HSE06 predicts that PuAg<sub>3</sub>Li<sub>2</sub>O<sub>6</sub> in C2/m, no. 12 has a calculated band gap of 1.75 eV. r2SCAN+rVV10 predicts that Pm-3m ScPd3(110) on R-3m RbNdO2(10-14) has a shortest distance across of 2.07 Å and an interface dipole of 3.11 eV. r2SCAN with spin–orbit coupling predicts that In2HfS3 in P21/m (remark: The undoped crystal's own electrons and holes change the coefficient by 10 μV/K or more up to 10¹⁹ per cm³ at 300 K, up to 10²⁰ at 600 K and up to 10²⁰ at 900 K, and the second set's often at heavier doping and lower temperature too. Those values, of which some even have their sign reversed, hang on the gap, and on giving electrons and holes the same relaxation time. r2SCAN usually makes a gap too narrow. HSE06 gives these bands a gap of 0.11 eV) has a undoped conductivity over relaxation time (best conducting, 300 K) of 2.3 ×10¹⁸ per Ω m s, a undoped conductivity over relaxation time (best conducting, 600 K) of 7.6 ×10¹⁸ per Ω m s, a undoped conductivity over relaxation time (best conducting, 900 K) of 14 ×10¹⁸ per Ω m s, a undoped conductivity over relaxation time (second, 300 K) of 1.6 ×10¹⁸ per Ω m s, a undoped conductivity over relaxation time (second, 600 K) of 5.5 ×10¹⁸ per Ω m s and a undoped conductivity over relaxation time (second, 900 K) of 11 ×10¹⁸ per Ω m s. r2SCAN predicts that the (111) surface of Cr3RhN in Pm-3m (ending in Cr3Rh over N) has a work function of 4.72 eV. HSE06 with spin–orbit coupling gives AgP<sub>15</sub> in P-1, no. 2 a undoped conductivity over relaxation time (900 K) of 0.00033 ×10¹⁸ per Ω m s. r2SCAN gives La4PdS7 in C2/m a colour CIELAB (L*) of 56, a colour CIELAB (a*) of 1, a colour CIELAB (b*) of -6 and a colour CIELAB (C*) of 6. r2SCAN predicts that a (001) slab of HoIr2Si2 in I4/mmm (top layer Ho, then Si) has a work function of 2.78 eV. r2SCAN+U shifted to the HSE06 gap gives Co<sub>2</sub>Mg<sub>3</sub>O<sub>7</sub> in Cmc2<sub>1</sub>, no. 36 a refractive index at long wavelengths of 2.77, an electronic permittivity of 7.68, a refractive index at 589 nm of 3.60, a birefringence at long wavelengths of 0.064, a birefringence at 589 nm of 0.367 and an onset of direct absorption at 1 per μm of 1.80 eV. r2SCAN+rVV10 gives InTe<sub>2</sub>Se in P2<sub>1</sub>/m, no. 11 (for T = 300 K) a median speed (heat carriers along the best direction) of 1.3 km/s and a median lifetime (heat carriers along the best direction) of 3.1 ps. In experiments on SrIrO3 (Pnma), the band gap is 0 eV (a metal, no gap). HSE06 predicts that SrIrO3 in P-1 has a calculated band gap of 0.65 eV. HSE06 predicts that BaSbAs in Amm2, no. 38 has a calculated band gap of 0.00 eV. r2SCAN+rVV10 predicts that CsB<sub>5</sub>O<sub>6</sub>(OH)<sub>4</sub>·2H<sub>2</sub>O in C2/c, no. 15 has a bulk over shear modulus of 3.22, a longitudinal sound speed of 3.97 km/s, a transverse sound speed of 1.86 km/s, a mean sound speed of 2.09 km/s, a Debye temperature of 284 K and a minimum lattice thermal conductivity of 0.89 W/(m K). r2SCAN predicts that a neutral missing Ge atom (v<sub>Ge</sub>) in ordered NiGe<sub>0.125</sub>Si<sub>0.875</sub> in P-1, no. 2 (Ge-rich regime) has a defect formation energy of 1.26 eV. PBEsol gives HfNi5 in Cmmm a lowest optical phonon at the zone centre (negative if imaginary) of 129.9 cm⁻¹. r2SCAN predicts that AgPt<sub>9</sub>Mn<sub>2</sub> in P4/mmm, no. 123 has a volume of 15.2 Å³/atom. r2SCAN with HSE06 band edges gives interstitial H in Mg3WO6 in R-3 a zero phonon line (hole capture at charge 0) of 3.64 eV, a relaxation energy (hole capture at charge 0) of 1.12 eV, a mean phonon energy (hole capture at charge 0) of 78 meV, a lower bound on the Huang Rhys factor (hole capture at charge 0) of 14.3, a classical barrier to nonradiative capture (hole capture at charge 0) of 1.41 eV and an emission peak if radiative (hole capture at charge 0) of 2.51 eV.